Reported measurements

Q: What unit cell volume has been measured for AuZn3 (cubic, Pm-3n, Z = 8)?
A: 492 Å³.

Q: What unit cell volume has been measured for RbAuCl4 (C2/c, Z = 4, diffraction)?
A: 704 Å³.

Q: What unit cell volume has been measured for CsTeAu (Pmma, Z = 2, diffraction)?
A: 237 Å³.

Q: What unit cell volume has been measured for Cs2NaTmBr6 (elpasolite (cubic K2NaAlF6 type), Fm-3m, 40 atoms per cell, powder X-ray diffraction)?
A: 1420 Å³.